Simulation summary

crystal	space group	system	experimental value	theory	remark	result
CdSn4Te5	P3m1	-	-	r2SCAN	-	optical dielectric constant 23.41
Be2PI	R3m	atomically thin sheet, 2 layers	-	PET-MAD-S 1.6+D3(BJ) (machine-learned potential)	-	cleaving energy 0.31 J/m²
Ca2NiCu3Si4	P-4m2	-	-	r2SCAN	-	mean atomic volume 15.8 Å3/atom
CaCu2Si2	I4/mmm	-	bulk modulus 93 GPa	PET-OMAD-S (machine-learned potential)	-	B0 96 GPa
LiNCO	Cm	-	-	PBE	-	total (electronic + ionic) dielectric constant 10.0
LaMg2Pd	Cmcm	-	-	r2SCAN	-	mean atomic volume 23.8 Å3/atom
SiSe2	I-42d	gap: HSE06, wavelength: 589, thickness: 500	-	r2SCAN+rVV10 with independent particles and HSE06's gap, at 589 nm	-	refractive index at 589 nm (for photon energies below the direct gap) 2.64; double refraction at 589 nm (if that is longer than the direct-gap wavelength) 0.086
rock-salt CaS	Fm-3m	at 2 GPa	CaS (Fm-3m) at ambient pressure: a = 5.69 Å (powder, X-ray diffraction), density 2.56 g/cm³ (296.75 K)	PBEsol	-	lattice constant a 5.582 Å; crystal density 2.755 g/cm3; mean distance to the closest neighbouring atom 2.791 Å; shortest Ca–neighbor distance in the first coordination shell 2.791 Å; maximum distance from Ca to its first-shell neighbors 2.791 Å; relative volume variation -3.007 %
CaRh2P2	I4/mmm	-	-	r2SCAN, for the best-conducting or the mean polarisation	-	energy of the first plasmon for the polarisation of highest conductivity or averaged over polarisations 17.16 eV
GaAs–GaP alloy (50% GaP) doped with Mg to 10^18.5 cm⁻³, grown at 1000 °C, anion share 0.2 and a hydrogen partial pressure of 10^−2 bar, with a post-growth anneal at 500 °C	-	-	-	VASP (PBEsol with hybrid band edges)	-	decimal logarithm of the hole number density per cubic centimetre 18.47; log₁₀(solubility/cm⁻³) 18.65; supersaturation Δμ -0.0653 eV
antifluorite K2OsBr6	-	-	-	HSEsol	-	computed Eg 0.00 eV
Hf2ZrTiN4	P4mm	-	-	PBE	doubtful: it includes the strain energy of another functional's geometry	ΔHf -1.73 eV atom⁻¹
LiTm2AsS2	P-3m1	-	-	r2SCAN	4f moments left out	net spin moment 0.00 Bohr magnetons per atom
B2 RuTi(1 1 0)	-	8.7 Å film	-	PBE	-	mean distance to the closest neighbouring atom 2.601 Å; separation of the film's two opposite outermost atomic planes 6.511 Å; minimum atomic pair distance r_min 2.540 Å
RbPb(CO3)F	P-6m2	-	band gap 4.1 eV (powder, 295 K, diffuse reflectance absorption edge)	DD-r2SCANH with spin-orbit coupling	-	computed Eg 5.49 eV
Li2CeF6	P-31m	-	-	r2SCAN	-	crystal density 4.15 g/cm3; E_compound − E_competing phases 3 meV/atom; crystal binding energy relative to isolated atoms 5.01 eV atom⁻¹